compound, symmetry, case, method, remark, result, measured
PtRb2Br4, "P4/mmm, tetragonal", -, DFT (r2SCAN), -, field gradient Vzz at Br 40.65 10²¹ V/m²; asymmetry η of the gradient at Br 0.14; quadrupole resonance frequency of ⁷⁹Br 152.2 MHz; quadrupole coupling of ⁷⁹Br 303.4 MHz, -
"CuGaSe2:Mg (N_Mg = 10^18.5 cm⁻³, T_growth = 550 °C, anion share = 1, Cu share = 0.7)", -, -, VASP (PBEsol with hybrid band edges), -, log10 of the holes per cm³ 17.32, -
rock-salt PbTe, Fm-3m, -, TPSS, -, volume 35 Å³ per atom, volume = 33.90 Å³/atom (diffraction)
RbGeSiH, "Pmn21, orthorhombic", -, hybrid DFT (HSE06), -, calculated band gap 1.6 eV, -
Mn3GeO5, P-31m, -, r2SCAN+U, -, calculated band gap 1.5 eV, -
InZr3C, "Pm-3m, cubic", -, DFT (r2SCAN), -, net moment 0.0 μB per atom, -
NiYCaSi2, "Cmcm, orthorhombic", -, DFT (r2SCAN), -, density 3.97 g/cm³; cohesive energy 4.72 eV/atom; states at Fermi level 0.39 per eV per atom, -
LuTiO3Cl, C2/m, -, DFT (PBE), -, net moment 0.0 μB per atom, -
TiCs4Te4, "P42/nmc, tetragonal", -, DFT (PBE), -, energy of formation -1.0 eV per atom, -
CdI2-type TiTe2, -, "free-standing 2D crystal, 5 layers", rev-vdW-DF2, -, cleavage energy 0.5 J/m², -
alpha-MoSi2, "I4/mmm, tetragonal", -, r2SCAN+rVV10, -, calculated band gap 0.0 eV, -
GaBaGeH, "P3m1, trigonal", -, DFT (PBEsol), -, bulk modulus 50 GPa, -
Al3Ga2Au, "Cmcm, orthorhombic", "wavelength: 300, thickness: 10", DFT (PBEsol), -, yellowness b* -1; chroma C* 2; share of sunlight that a flat surface absorbs 19 %; transmittance of daylight through a film 10 nm thick 10 %; width of the hyperbolic range of photon energy 0.00 eV; contrast of the reflectance between polarisations at 300 nm 6 points, -
Be2BC, "P-3m1, trigonal", -, DFT (r2SCAN), -, net moment 0.0 μB per atom, -
KIO2F2, Pca21, -, hybrid DFT (HSE06), -, calculated band gap 4.7 eV, -
RhOF, "F-43m, cubic", temperature: 300, "Boltzmann equation in PET-MAD, on a structure that the potential relaxed and DFT didn't", -, "mean lattice thermal conductivity at 300 K by the Boltzmann equation in a learned potential 27.25 W/(m K); lattice thermal conductivity in its best direction at 300 K by the Boltzmann equation in a learned potential 27.25 W/(m K); lattice thermal conductivity in its worst direction at 300 K by the Boltzmann equation in a learned potential 27.25 W/(m K); ratio of the best direction's lattice thermal conductivity to the worst's at 300 K by the Boltzmann equation in a learned potential 1.00; mean lattice thermal conductivity with one isotope of each element at 300 K by the Boltzmann equation in a learned potential 27.26 W/(m K); mean width of the phonons, as a share of their frequency, at 300 K by the Boltzmann equation in a learned potential 0.6 %", -
LiTi5Sb3, P63/mcm, -, DFT (r2SCAN), -, volume 18 Å³ per atom, -
kotulskite (PdTe), -, -, DFT (r2SCAN), -, "density of states within about 0.2 eV of the Fermi level 0.503 states/eV per atom; mean Fermi velocity 5.777 10⁵ m/s; Drude plasma energy (mean over directions) 5.638 eV; Drude plasma energy (in the basal plane) 5.057 eV; Drude plasma energy (along c) 6.648 eV; resistivity times mean free path, ρλ (mean over directions) 10.43 10⁻¹⁶ Ω m²", -
perovskite TiHgO3, "R-3c, rhombohedral", -, AM05, -, hole mass (harmonic mean over directions) 3.551 m_e, -
W3Ta, "P4/mmm, tetragonal", -, DFT (PBEsol), -, "resistivity times mean free path, ρλ (in the basal plane) 8.982 10⁻¹⁶ Ω m²; resistivity times mean free path, ρλ (along c) 8.854 10⁻¹⁶ Ω m²", -
SrRh2, Fd-3m, -, DFT (PBEsol), -, volume 19 Å³ per atom, -
FeAgCs2F6, "P4/mmm, tetragonal", -, r2SCAN+U, -, density 5.04 g/cm³; energy above competing phases 32 meV/atom, -
InAlSb2, R3m, at 8 GPa, PBE0@PBE, -, calculated smallest direct gap 2.327 eV, -
AlB2-type TaB2, -, -, DFT (PBEsol), -, electrons' mean free path at 300 K 6.647 nm, -
Rh3Y8Si8, "Pm, monoclinic", -, DFT (r2SCAN), -, net moment 0.1 μB per atom, -
Hf2CN, R3m, -, DFT (PBEsol), -, resistivity from phonons at 300 K (in the basal plane) 16.20 μΩ cm; resistivity from phonons at 300 K (along c) 14.48 μΩ cm; electron-phonon coupling constant λ 0.287; electrons' mean free path at 300 K 10.50 nm, -
SrBiO2Cl, Cmcm, -, HSE06+D3, -, calculated least direct gap 4.72 eV; density 6.37 g/cm³; energy above competing phases -57 meV/atom, band gap = 3.5 eV (powder)
Sn5BeIr6B, "P-62m, hexagonal", -, DFT (r2SCAN), -, density 13.64 g/cm³; energy above competing phases -15 meV/atom; cohesive energy 5.66 eV/atom; states at Fermi level 0.23 per eV per atom, -
InNi5Ge, "P4/mmm, tetragonal", -, DFT (r2SCAN), -, density 8.90 g/cm³; cohesive energy 4.31 eV/atom; states at Fermi level 0.735 per eV per atom, -
Be7GeN6, "R-3m, rhombohedral", -, DFT (r2SCAN), without LO-TO splitting, top optical phonon 1009 cm⁻¹, -
delafossite GaCuO2, -, +1.2% uniaxial strain along [0001], DFT-LDA, -, volume 11 Å³ per atom, unstrained GaCuO2 (R-3m): volume = 11.32 Å³/atom (diffraction)
FeMnO3, "P1, triclinic", -, DFT (r2SCAN), -, volume 10 Å³ per atom, -